{"compound": "V2Ti4C3S3", "space_group": "C2/c, monoclinic", "method": "r2SCAN", "density of states at the Fermi energy [per eV per atom]": 0.40}
{"compound": "Fe5Mn3", "space_group": "Pmm2, orthorhombic", "method": "r2SCAN", "volumetric mass density [g/cm^3]": 7.47}
{"compound": "Pt6RhMo", "space_group": "C2/m, monoclinic", "method": "r2SCAN", "remark": "metallic, and in good metals electrons carry most of the heat", "bulk/shear modulus ratio": 2.45, "longitudinal elastic wave velocity (vl) [km/s]": 4.80, "transverse elastic wave velocity vt [km/s]": 2.47, "average sound velocity [km/s]": 2.76, "Debye temperature [K]": 334, "κL,min [W m⁻¹ K⁻¹]": 0.89}
{"compound": "Sr2Zn7In", "space_group": "P-4m2", "method": "HSE06", "mean density of states in a window of roughly ±0.4 eV centred on EF [states/eV per atom]": 0.404}
{"compound": "BaGeO3", "space_group": "P-62m", "method": "r2SCAN shifted to the HSE06 gap", "long-wavelength refractive index": 1.72, "high-frequency dielectric constant": 2.95, "refractive index at 589 nm": 1.74, "static electronic birefringence": 0.062, "birefringence value (Δn) at λ = 589 nm": 0.066, "Abbe no.": 45, "lab value": "BaGeO3 (hexagonal): refractive index = 1.678 (at 589 nm, least principal value)"}
{"compound": "Cd2Si2As3P", "space_group": "C2", "system": "electrons", "method": "HSE06 with spin–orbit coupling", "peak relaxation-time-normalized power factor at 300 K [×10¹⁰ W/(m K² s)]": 15, "peak relaxation-time-normalized power factor at 600 K [×10¹⁰ W/(m K² s)]": 49, "peak relaxation-time-normalized power factor at 900 K [×10¹⁰ W/(m K² s)]": 86}
{"compound": "Zn4BeSe2Te3", "space_group": "Cm, monoclinic", "system": "at 1 GPa", "method": "r2SCAN", "lowest optical phonon frequency at Γ (imaginary shown as negative) [cm⁻¹]": 48.51, "⟨ε∞⟩": 7.169, "static refractive index n(0) averaged over directions": 2.678}
{"compound": "Sc5Sn3", "space_group": "P63/mcm", "method": "r2SCAN", "average linear thermal expansion coefficient at 300 K [ppm/°C]": 11.3, "mean coefficient of linear thermal expansion from 300 to 1000 K [ppm/°C]": 11.9, "fully quasi-harmonic thermal expansion coefficient at 300 K [ppm/°C]": 11.9, "electronic contribution to the thermal expansion coefficient [ppm/°C]": 0.2, "Gruneisen constant at 300 K": 1.49, "thermal pressure coefficient at 300 K [MPa/K]": 2.5}
{"compound": "IrMnCaP2", "space_group": "I-4m2, tetragonal", "method": "r2SCAN with spin–orbit coupling", "mL(Ir) with spins along the c direction [Bohr magnetons]": 0.006}
{"compound": "CrSc2B6", "space_group": "Pbam, orthorhombic", "method": "r2SCAN", "V/N [A^3/atom]": 9.3, "lab value": "volume = 8.91 Å³/atom (diffraction)"}
{"compound": "(XeF2)(IF5)", "space_group": "I4/m", "method": "r2SCAN+rVV10", "electron effective mass for density of states calculations [m_0]": 7.1, "CB effective density of states at 300 K [cm^-3]": 4.8e+20, "energy separation to the next conduction band [eV]": 0.30, "hole effective mass [m_0]": 3.1, "density-of-states mass md* for holes [m_0]": 2.8, "effective density of states in the valence band at 300 K [cm^-3]": 1.2e+20}
{"compound": "GaAlY6Se4", "space_group": "C2/m, monoclinic", "system": "+0.5% biaxial strain in the (001) plane", "method": "PET-OMAD-S (machine-learned potential)", "V/N [A^3/atom]": 24.1}
{"compound": "Ga2InAs3", "space_group": "Cc, monoclinic", "system": "at 600 K", "method": "r2SCAN+rVV10", "a-axis phonon thermal conductivity κph [W m⁻¹ K⁻¹]": 8.0, "lattice thermal conductivity κl in the b direction [W m⁻¹ K⁻¹]": 7.2, "lattice thermal conductivity along the c axis [W m⁻¹ K⁻¹]": 7.5}
{"compound": "PaICl", "space_group": "C2/m", "method": "r2SCAN+rVV10", "theoretical energy band gap [eV]": 0.20}
{"compound": "Al4B3P3As4", "space_group": "R3m, rhombohedral", "method": "PBEsol", "formation energy from the elements [eV/atom]": -0.06}
{"compound": "Ru2PtCoSi5", "space_group": "P3m1, trigonal", "method": "r2SCAN+rVV10", "formation energy from the elements [eV/atom]": -0.29}
{"compound": "WAcO4", "space_group": "C2/c, monoclinic", "method": "r2SCAN+U", "formation energy from the elements [eV/atom]": -2.92}
{"compound": "β-CdP2(001)", "space_group": "P43212, tetragonal", "system": "Cd-terminated, with P beneath", "method": "r2SCAN", "theoretical surface band gap [eV]": 1.66}
{"compound": "Nb6TiZr2", "space_group": "Fmmm, orthorhombic", "method": "WC", "mean density of states in a window of roughly ±0.2 eV centred on EF [states/eV per atom]": 1.588}
{"compound": "Cu7Ni5(201)", "space_group": "Cmmm, orthorhombic", "method": "r2SCAN", "surface energy per unit area [J/m^2]": 1.81}
{"compound": "SnGa2Pd7", "space_group": "I4/mmm, tetragonal", "method": "r2SCAN", "number of 4d electrons per palladium atom in filled states": 9.3, "EF-referenced center of mass of the occupied Pd 4d partial DOS [eV]": -2.93, "number of 4s electrons per gallium atom in filled states": 1.2, "EF-referenced center of mass of the occupied Ga 4s partial DOS [eV]": -7.03, "number of 4p electrons per gallium atom in filled states": 2.1, "EF-referenced center of mass of the occupied Ga 4p partial DOS [eV]": -3.43}
{"compound": "InPd5Sc3", "space_group": "P63/mcm, hexagonal", "method": "r2SCAN", "density of states at the Fermi energy [per eV per atom]": 0.45}
{"compound": "TiTe2O6", "space_group": "P21/c, monoclinic", "method": "r2SCAN", "bulk/shear modulus ratio": 1.58, "longitudinal elastic wave velocity (vl) [km/s]": 3.99, "transverse elastic wave velocity vt [km/s]": 2.34, "average sound velocity [km/s]": 2.60, "Debye temperature [K]": 311, "κL,min [W m⁻¹ K⁻¹]": 0.78}
{"compound": "CsNaMgI4", "space_group": "P21/m", "method": "r2SCAN+rVV10", "absolute value of eQV_zz/h at the sodium nucleus [MHz]": 1.55, "highest NQR transition frequency for Na [MHz]": 0.804, "EFG tensor eigenvalue Vzz for Mg [×10²¹ V/m²]": 0.47, "electric field gradient asymmetry η at the magnesium nucleus": 0.63, "absolute value of eQV_zz/h at the magnesium nucleus [MHz]": 2.26, "highest NQR transition frequency for Mg [MHz]": 0.636}
{"compound": "SnMgBa", "space_group": "Pnma, orthorhombic", "system": "at 600 K", "method": "r2SCAN", "a-axis phonon thermal conductivity κph [W m⁻¹ K⁻¹]": 1.2, "lattice thermal conductivity κl in the b direction [W m⁻¹ K⁻¹]": 1.3, "lattice thermal conductivity along the c axis [W m⁻¹ K⁻¹]": 0.90}
{"compound": "Ca4GeI4", "space_group": "C2/m, monoclinic", "method": "r2SCAN+rVV10", "EFG tensor eigenvalue Vzz for Ge [×10²¹ V/m²]": 1.72, "electric field gradient asymmetry η at the germanium nucleus": 0.72, "absolute value of eQV_zz/h at the germanium nucleus [MHz]": 8.17, "highest NQR transition frequency for Ge [MHz]": 1.30}
{"compound": "VAl2O5", "space_group": "Pnnm, orthorhombic", "method": "r2SCAN+U", "maximum local moment m_max [Bohr magnetons]": 0.73, "saturation magnetization [T]": 0.00, "energy by which FM order is favored over the best competing order [meV per magnetic atom]": -2}
{"compound": "AuPdS2", "space_group": "R-3m, rhombohedral", "method": "r2SCAN", "remark": "metallic, and in good metals electrons carry most of the heat", "bulk/shear modulus ratio": 6.82, "longitudinal elastic wave velocity (vl) [km/s]": 3.68, "transverse elastic wave velocity vt [km/s]": 1.29, "average sound velocity [km/s]": 1.46, "Debye temperature [K]": 160, "κL,min [W m⁻¹ K⁻¹]": 0.47}
{"compound": "Al2Cu2Ni2TiZr", "space_group": "P-4m2, tetragonal", "method": "r2SCAN", "remark": "metallic, and in good metals electrons carry most of the heat", "bulk/shear modulus ratio": 2.47, "longitudinal elastic wave velocity (vl) [km/s]": 6.06, "transverse elastic wave velocity vt [km/s]": 3.11, "average sound velocity [km/s]": 3.49, "Debye temperature [K]": 434, "κL,min [W m⁻¹ K⁻¹]": 1.2}
{"compound": "Al2NiSe4", "space_group": "C2/m, monoclinic", "method": "PBEsol", "remark": "not the ground state; doubtful", "formation energy from the elements [eV/atom]": -0.58}
{"compound": "V3BaO8", "space_group": "P21/m, monoclinic", "method": "r2SCAN+U", "stiffness matrix element C46 [GPa]": 9.3}
{"compound": "cubic GaN", "method": "HSE06@PBE", "theoretical energy band gap [eV]": 3.02, "lab value": "band gap = 3.27 eV (zincblende, direct)"}